First-principles data

Compound & Space group & Case & Functional & Remark & top zone-centre optical mode [cm-1] & experimental value \\
\hline
TaNbTi & Imma, No. 74 & in the TaNbMn lattice & r2SCAN & without LO-TO splitting & 411 & - \\
HgZnSe2 & Cm & - & PET-MAD-S 1.6 (machine-learned potential) & without LO-TO splitting & 212 & - \\
Te & R-3 & at 1.5 GPa & PET-OMAD-S (machine-learned potential) & without LO-TO splitting & 130 & Te (P3221) at ambient pressure: highest zone-centre phonon = 141 cm⁻¹ (Raman at room temperature) \\
ordered Ba0.5Ca0.5F & R-3m, No. 166 & -0.8% [11-20] uniaxial strain & r2SCAN & without LO-TO splitting & 311 & - \\
Y2CuO4 & I4/mmm, No. 139 & - & r2SCAN & without LO-TO splitting & 596 & - \\
CoGe2 & Fm-3m, No. 225 & in the CoSi2 lattice & r2SCAN & without LO-TO splitting & 317 & - \\
LaAg2InO2Se2 & P4mm & - & SevenNet-0 (machine-learned potential) & without LO-TO splitting & 408 & - \\
Nb2S & P4/nmm & +1% uniaxial strain along [110] & HSE06+D3(BJ) & without LO-TO splitting & 343 & - \\
YGa4ScN6 & P3m1 & on the lattice of YGa4AlN6 & r2SCAN & without LO-TO splitting & 797 & - \\
Na4WO5 & P-1 & - & r2SCAN & without LO-TO splitting & 791 & - \\
MgHgS2 & R3m & - & PBEsol & without LO-TO splitting & 329 & - \\
LiFeSe2 & I-42d, No. 122 & - & MACE-MPA-0 (machine-learned potential) & not the ground state; without LO-TO splitting & 288 & - \\
ScIn(AsO4)2 & I-4m2, No. 119 & - & r2SCAN & without LO-TO splitting & 900 & - \\
SrZn2O3 & Immm, No. 71 & - & r2SCAN & without LO-TO splitting & 585 & - \\
LaC2IO6 & C2/c & - & r2SCAN & without LO-TO splitting & 1584 & - \\
orthorhombic GdVO3 & - & - & r2SCAN+U & without LO-TO splitting & 661 & - \\
Mg2CdO3 & P-3m1 & +1.6% biaxial strain in the (10-10) plane & PBEsol & without LO-TO splitting & 566 & - \\
AuCrTe4 & P2/m, No. 10 & - & r2SCAN+rVV10 & without LO-TO splitting & 240 & - \\
YTiPt6 & P4/mmm & - & MACE-MPA-0 (machine-learned potential) & without LO-TO splitting & 239 & - \\
Ti3TaGa2C2 & P3m1, No. 156 & - & PET-MAD-S 1.6 (machine-learned potential) & without LO-TO splitting & 633 & - \\
Cs6O2ClBr & Cmmm, No. 65 & - & MACE-MPA-0 (machine-learned potential) & without LO-TO splitting & 238 & - \\
Ag2HgGeS4 & I-42m, No. 121 & - & r2SCAN & without LO-TO splitting & 371 & - \\
Ta6Te3S & Amm2 & -3% uniaxial strain along [010] & r2SCAN+D3(BJ) & without LO-TO splitting & 302 & - \\
Ge3O4 & P2_1/c, No. 14 & - & rVV10 & without LO-TO splitting & 714 & - \\
KLi2PS4 & I-42m, No. 121 & - & SevenNet-0 (machine-learned potential) & without LO-TO splitting & 443 & - \\
Cs2NiFe(CN)6 & Fm-3m & - & r2SCAN & without LO-TO splitting & 2198 & - \\
Sc2Zr3Zn2 & R3m, No. 160 & - & PBEsol & without LO-TO splitting & 229 & - \\
Cd3Hg2S4Te & Imm2, No. 44 & under 2 GPa pressure & PET-MAD-S 1.6 (machine-learned potential) & without LO-TO splitting & 282 & - \\
SrRu2O6 & P-31m, No. 162 & - & r2SCAN & without LO-TO splitting & 650 & highest zone-centre phonon = 632.5 cm⁻¹ (layered hexagonal, Ru honeycomb, powder, 300 K, polarized Raman) \\
CuAlSnSe4 & I-4, No. 82 & -1% (001) biaxial strain & LDA & without LO-TO splitting & 361 & - \\
KErTe2 & R-3m, No. 166 & - & r2SCAN+rVV10 & without LO-TO splitting & 151 & - \\
Cd3In2GaP3Se3 & Cm, No. 8 & under 2 GPa pressure & PBEsol & without LO-TO splitting & 361 & - \\